Computed values

Calculations on Ga3La2Pt4Zr [P-4m2, No. 115] with DFT-r2SCAN yield a mean La Bader volume of 21.5 Å3, a mean Zr Bader volume of 15.0 Å3, a mean Pt Bader volume of 25.0 Å3 and a mean Ga Bader volume of 14.9 Å3. With DFT-r2SCAN, we obtain for PrPd2Ge [Pnma] a praseodymium 5d density of states at the Fermi energy per eV per praseodymium atom of 0.55, a palladium 4d density of states at the Fermi energy per eV per palladium atom of 0.19, a germanium 4s density of states at the Fermi energy per eV per germanium atom of 0.019 and a germanium 4p density of states at the Fermi energy per eV per germanium atom of 0.43. With DFT-r2SCAN, we obtain for GaPSZn [R3m, No. 160] a hole effective mass m_h* in the (001) plane of 0.33 m₀ and a c-axis hole mass m_h,c of 1.8 m₀. Calculations on Ba2GeIr [R3m, No. 160] with the Boltzmann equation for a metal (r²SCAN, scaled by Ziman's formula, with PBEsol's spin-orbit correction) yield a phonon-limited resistivity at 77 K from the Ziman formula (r2SCAN, including any spin-orbit correction) of 19.33 μΩ·cm. With MACE-MPA-0 (machine-learned potential), we obtain for ordered Ta0.25Nb1.75N [P3m1, No. 156] a G_VRH of 66.95 GPa, a Hill-averaged Young's modulus of 184.1 GPa, a c11 of 385.8 GPa, a c12 of 152.4 GPa, a c13 of 189.6 GPa and a c33 of 380.9 GPa. Experiment gives unstrained S (Fddd) a highest zone-centre phonon of 476.8 cm⁻¹ (vibrational spectroscopy below 20 K). With PET-OMat-S+D3(BJ) (machine-learned potential), we obtain for S [P3221, No. 154] (uniaxial strain ∥ [0001]: -0.75%) (remark: doubtful: it relaxed to a cell whose proportions differ from the given one's by over 8%; without LO-TO splitting) an ω_max(Γ) of 496 cm-1. Calculations on MoO12Y6 [R-3, No. 148] with DFT-HSE06 yield an ε_∞ of 4.14, an index of refraction (n) of 2.04, an optical anisotropy Δn of 0.054, a sub-gap reflectivity R of 0.116 and an electronic polarizability α_e of 31.3 Å³ per formula unit. With DFT-r2SCAN, we obtain for ZrTa6C3S6 [C2/m] a real part of the dielectric function at 633 nm of 2.8 and a dielectric loss factor ε″ at 633 nm wavelength of 8.5. Calculations on Cl6GaKRb2 [P-3m1, No. 164] with r²SCAN+rVV10 yield a cell volume per atom of 32 A^3/atom. With r²SCAN+rVV10, we obtain for Cr5Se8 [C2/m, No. 12] a volumetric mass density of 5.08 g/cc, an energy above the lowest-energy combination of other phases of 28 meV atom⁻¹, a crystal binding energy relative to isolated atoms of 3.88 eV per atom and an electronic density of states at the Fermi level N(E_F) of 0.19 per eV per atom. Calculations on O6ScSr2Ta [C2/m, No. 12] with DFT-r2SCAN yield a valence-band separation E_v1 − E_v2 of 0.07 eV. With DFT-r2SCAN, we obtain for L21 AlMn2Ti a NN Mn–Al separation of 2.59 angstrom and a NN Mn–Ti separation of 2.59 angstrom. As measured, Pt on Ta2O5 has a Schottky barrier for electrons of 0.7 eV (film, in Pt/Ta2O5/HfO2-x/Ti memristor stack). With r²SCAN+rVV10 with HSE06 band edges, we obtain for Pt(001) on a B-type pentoxide-structured Ta2O5(110) substrate a φ_Bn of 2.28 eV. Calculations on PtS [P42/m, No. 84] with DFT-r2SCAN yield a highest phonon frequency ω_max of 443 cm-1, a first moment of the normalized phonon density of states of 244 cm-1, a Debye temperature Θ_D based on the mean phonon frequency ⟨ω⟩ of 468 K, a width of the largest phonon bandgap of 154 cm-1, a zero-point vibrational energy of 45.3 meV atom⁻¹ and a constant-volume specific heat capacity at 298 K of 0.191 J g⁻¹ K⁻¹. With HSE06 with spin–orbit coupling, we obtain for hole carriers in GeS7Sb4 [P21/m, No. 11] a maximum power factor per unit relaxation time (PF/τ) at 300 K of 5.5 ×10¹⁰ W/(m K² s), a maximum power factor per unit relaxation time (PF/τ) at 600 K of 13 ×10¹⁰ W/(m K² s) and a maximum power factor per unit relaxation time (PF/τ) at 900 K of 20 ×10¹⁰ W/(m K² s). With DFT-r2SCAN, we obtain for GePRh2 [Pmc21, No. 26] an optical absorption per unit volume of a small spherical particle in water between 400 and 700 nm of 9.7 μm²/μm³ and an optical absorption per unit volume of a small spherical particle in water between 700 and 1350 nm of 3.3 μm²/μm³. Calculations on B2O5Pb2 [P1, No. 1] with DFT-r2SCAN yield a Raman shift of the strongest line of 108 cm-1, a % of total integrated Raman intensity in the dominant peak of 9, a Raman efficiency dS/dΩ of the most intense line of 94 ×10⁻⁹ per cm per sr, a differential Raman cross section per unit volume summed over all lines of 1100 ×10⁻⁹ per cm per sr and a mean ε_∞ of 4.17. Calculations on Bi3GaMn2 [P-4m2, No. 115] with DFT-PBEsol yield an enthalpy of formation of 0.3 eV per atom. With r²SCAN shifted to the HSE06 gap, we obtain for MnS2 [P21/c, No. 14] a theoretical absorption edge offset above E_g of 0.04 eV, a lowest photon energy with direct absorption coefficient α_dir ≥ 10 μm⁻¹ of 1.78 eV, a linear absorption coefficient (direct transitions, 589 nm) of 21 per μm and a limiting efficiency of a 0.5-micrometre-thick solar cell based on the direct absorption spectrum of 28.4 %. With r²SCAN+U, we obtain for Mo2O13V4 [C2/m, No. 12] an incompressibility of 168 GPa. Calculations on a random alloy of Nb0.75Tb0.25B2 [P6/mmm] with DFT-r2SCAN yield an enthalpy of mixing of -16.2 meV atom⁻¹, an Ω (regular solution model) of -0.260 eV per shared site, a volumetric mass density of 7.37 g/cc and a unit-cell volume increase over the Vegard value of -1.0 %. With r²SCAN+rVV10, we obtain for BaCuSb2Te4 [Cmcm, No. 63] a number of electrons in occupied 5p states per Sb atom of 2.8, a number of electrons in occupied 5s states per Te atom of 1.8, a centroid of the occupied Te 5s PDOS (E_F = 0) of -11.77 eV, a number of electrons in occupied 5p states per Te atom of 4.6 and a centroid of the occupied Te 5p PDOS (E_F = 0) of -3.28 eV. With DFT-r2SCAN, we obtain for La3Ni7Cu2 [R-3m] a real part of the dielectric function at 633 nm of -2.6 and a dielectric loss factor ε″ at 633 nm wavelength of 24. Calculations on AlFeMnSi [Pmmm, No. 47] with DFT-r2SCAN yield a single-crystal elastic constant C11 of 238 GPa, a single-crystal elastic constant C12 of 76.9 GPa, a single-crystal elastic constant C13 of 89.7 GPa, a single-crystal elastic constant C22 of 244 GPa, a single-crystal elastic constant C23 of 134 GPa and a single-crystal elastic constant C33 of 232 GPa. Calculations on Cu4InY [F-43m, No. 216] with r²SCAN with spin–orbit coupling (remark: The undoped crystal's own electrons and holes change the coefficient by 10 μV/K or more up to 10²⁰ per cm³ at 300 K, up to 10²¹ at 600 K and up to 10²¹ at 900 K, and the second set's often at heavier doping and lower temperature too. Those values hang on the overlap, and on giving electrons and holes the same relaxation time. r2SCAN can close a real gap. HSE06 gives these bands no gap) yield a thermopower of the undoped material at 300 K assuming DOS-proportional scattering of -94 uV/K, a thermopower of the undoped material at 600 K assuming DOS-proportional scattering of -73 uV/K and a thermopower of the undoped material at 900 K assuming DOS-proportional scattering of -53 uV/K. Calculations on FeN2Sr [P-1, No. 2] with DFT-r2SCAN yield an effective mass of electrons at an angle of 6° to [1−11] of 1.8 m₀, an effective mass of electrons at an angle of 20° to [111] of 3.3 m₀ and an effective mass of electrons at an angle of 17° to [10−1] of 27 m₀. Calculations on BeTe4Zn3 [I-42m, No. 121] (temperature: 300, mass of: Be, mass: 65.4) with Boltzmann equation in r²SCAN+rVV10, with Be's mass set to 65.4 yield a share of κ_lat due to interband phonon tunnelling at 300 K (r2SCAN, Boltzmann equation, mass substitution on one element) of 0.85 %, a relative weight of four-phonon processes in the scattering of heat-conducting phonons at 300 K after changing the mass of one atomic species (r2SCAN Boltzmann transport) of 14.8 %, a Λ_50 at 300 K (phonon BTE, r2SCAN, mass of one element changed) of 260.4 nm, a κ_L along a at 300 K (BTE, r2SCAN, one element's mass modified) of 16.05 W/m-K, a b-axis lattice thermal conductivity at 300 K (BTE, r2SCAN) with the atomic mass of one element changed of 16.05 W/m-K and a κ_ph ∥ c (300 K, phonon BTE, DFT-r2SCAN, modified mass for one element) of 15.19 W/m-K. With DFT-PBEsol, we obtain for Ag16Bi3Ca4Sb [P-43m, No. 215] (remark: doubtful) a near-Fermi-level density of states (DOS, window half-width ≈ 0.4 eV) of 0.335 states/eV per atom. With DFT-r2SCAN, we obtain for Ta2Nb3Hg [Cmmm] a volumetric mass density of 12.77 g/cc, an average nearest-neighbor distance of 2.822 angstrom, a unit cell dimension a of 4.670 angstrom, a b lattice parameter of 13.58 angstrom, a unit cell dimension c of 3.450 angstrom and a mean Hg-site bond distance (CN = 14) of 3.078 angstrom. With DFT-r2SCAN, we obtain for Ga2LaRh2Y [P-3m1, No. 164] a single-crystal elastic constant C11 of 153 GPa, a single-crystal elastic constant C12 of 124 GPa, a single-crystal elastic constant C13 of 71.7 GPa, a single-crystal elastic constant C33 of 99.1 GPa, a single-crystal elastic constant C44 of 17.0 GPa and a single-crystal elastic constant C14 of 7.3 GPa. Calculations on AgCu3Pt6W2 [I4mm, No. 107] with DFT-r2SCAN yield a cell volume per atom of 15 A^3/atom. With DFT-r2SCAN, we obtain for Cu4Er3Ge4 [Immm, No. 71] a G of 76.8 GPa, an elastic modulus (E) of 187 GPa, a Poisson's ratio of 0.22, a volumetric mass density of 9.28 g/cc, an inverse volume compressibility of 111 GPa and an A^U of 0.09.